{"compound": "B2 ruthenium monosilicide", "system": "-3.6% uniaxial strain along [111]", "method": "PBEsol", "lowest zone-center optical phonon frequency (negative if imaginary) [1/cm]": 205.3}
{"compound": "hexagonal strontium oxide (SrO)", "space_group": "P6₃/mmc, No. 194", "method": "r2SCAN", "lowest zone-center optical phonon frequency (negative if imaginary) [1/cm]": 125.9, "phonon thermal conductivity κph in the plane normal to c at 300 K [W/(m K)]": 17.97, "measured": "SrO (Fm-3m): thermal conductivity 12 W/(m K) (300 K)"}
{"compound": "orthorhombic Cu₃BaO₄", "space_group": "Cmmm, No. 65", "system": "+4.5% uniaxial strain along [001]", "method": "CHGNet 0.3.0 (machine-learned potential)", "lowest zone-center optical phonon frequency (negative if imaginary) [1/cm]": -43.22}
{"compound": "tetragonal Ag₂PdY₃", "space_group": "P4/mmm, No. 123", "system": "on the lattice of Y3PdZn2", "method": "PBEsol", "lowest zone-center optical phonon frequency (negative if imaginary) [1/cm]": 62.77}